Simulation summary

Within hybrid DFT (HSE06), B4Bi2MgO10 (P2_1/c, no. 14) is found to have a calculated bandgap of 4.16 eV. Cr3Cu2S8Ta (Pmma, no. 51) was studied in DFT (r2SCAN), where its calculated bandgap equals 0.00 eV. Cd3F6S2Sn (C2/m, no. 12) was studied in hybrid DFT (HSE06), where its calculated bandgap equals 3.02 eV. MoO3·H2O (P-1) was studied in hybrid DFT (HSE06), where its calculated bandgap equals 4.68 eV. Within HISS, F6MgV (C2/m, no. 12) (C2/m order with 100% unlike pairs) is found to have a calculated bandgap of 4.69 eV. Hf2SnS2Se4 (P3m1) (at 3 GPa) was studied in GLLB-SC, where its calculated bandgap equals 0.81 eV. Within hybrid DFT (HSE06), Be5Ni (F-43m, no. 216) is found to have a calculated bandgap of 0.00 eV. tetragonal boropollucite BCsO6Si2 was studied in DFT (r2SCAN), where its calculated bandgap equals 6.05 eV. Within DFT (r2SCAN), IrMgScSn (F-43m, no. 216) is found to have a calculated bandgap of 0.84 eV. Within r²SCAN+rVV10, InNa4Se8Y3 (R-3m, no. 166) is found to have a calculated bandgap of 0.95 eV. AsBa2Cs2Sb (P4mm, no. 99) was studied in hybrid DFT (HSE06), where its calculated bandgap equals 1.46 eV. F6TiZr (Fm-3m, no. 225) was studied in DFT (LDA) (remark: not the ground state), where its calculated bandgap equals 0.00 eV. BiIn4 (P-3m1, no. 164) was studied in rSCAN, where its calculated bandgap equals 0.00 eV. Within rSCAN, PtS6SnTi (P3m1, no. 156) (-1.6% biaxial strain in the (0001) plane) is found to have a calculated bandgap of 0.48 eV. Ag2Cl6Ru (P-1, no. 2) was studied in hybrid DFT (HSE06), where its calculated bandgap equals 1.38 eV. Within hybrid DFT (HSE06), FeNa2O4Sn (P2/m, no. 10) is found to have a calculated bandgap of 1.71 eV. Mg3SnS4 (P4/mmm) was studied in PBEsol+D3(BJ), where its calculated bandgap equals 0.00 eV. Ca3Zn4Al7 (C2/m) was studied in DFT (r2SCAN), where its calculated bandgap equals 0.00 eV. CsRb2Te4V (P2_12_12_1, no. 19) was studied in r²SCAN+rVV10, where its calculated bandgap equals 1.05 eV. L21 AlCu2Ti (-1.6% biaxial strain in the (001) plane) was studied in MS0, where its calculated bandgap equals 0.00 eV. Al3As6Ga4InSb2 (Cm, no. 8) was studied in hybrid DFT (HSE06), where its calculated bandgap equals 0.95 eV. MgS (F-43m) was studied in hybrid DFT (HSE06), where its calculated bandgap equals 4.55 eV. Ga4NAsSb2 (P3m1) was studied in hybrid DFT (HSE06), where its calculated bandgap equals 0.00 eV. As2BaNi2 (C2/c, no. 15) was studied in hybrid DFT (HSE06), where its calculated bandgap equals 0.00 eV. When As2BaNi2 (I4/mmm) is measured, the band gap is 0 eV (metallic, no gap).